Cs₂S (caesium sulfide) (P4₂/mnm), nonmagnetic calculation / r²SCAN+rVV10 / volume: 53.1 Å³/atom; vs lab value: Cs2S (Pnma): volume = 39.93 Å³/atom (diffraction)
A15 Nb3Os (Pm-3n) / PET-OMat-S (machine-learned potential) / volume: 17.4 Å³/atom; vs lab value: volume = 16.79 Å³/atom (diffraction)
TlNbO3 (P4mm) / DFT-r2SCAN / volume: 16.1 Å³/atom
Al₂NP (Pmc2₁) / DFT-PBE / volume: 15.0 Å³/atom
Tl₂Ba₃N₄ (Pnna) / DFT-r2SCAN / volume: 21.4 Å³/atom
SiSn (R3̄m) / LAK / volume: 28.3 Å³/atom
BeSO4 (I-4) / DFT (LDA) / volume: 11.3 Å³/atom; vs lab value: volume = 11.59 Å³/atom (diffraction)
epsilon-hafnium dihydride (I4/mmm) / LAK / volume: 8.8 Å³/atom; vs lab value: volume = 8.79 Å³/atom (diffraction)
Sr(OH)2·H2O (Pc) / r²SCAN+rVV10 / volume: 9.4 Å³/atom
B2 NiAl (Pm-3m) / DFT-PBEsol / volume: 11.7 Å³/atom; vs lab value: volume = 11.96 Å³/atom (diffraction)
HgZnSeTe (Pmm2) / Stillinger-Weber (force field) / volume: 28.0 Å³/atom
Be₃SeS₂ (P3m1) / DFT-r2SCAN / volume: 15.3 Å³/atom
graphite (C) (P63/mmc) / GFN1-xTB (tight binding) / volume: 8.5 Å³/atom; vs lab value: volume = 8.82 Å³/atom (diffraction)
EuScF5 (Immm) / DFT-r2SCAN / volume: 17.5 Å³/atom
GdB₅O₉ (P1) / DFT-r2SCAN / volume: 8.2 Å³/atom
O3-sodium cobalt oxide (R3̄m) / DFT-PBEsol / volume: 9.3 Å³/atom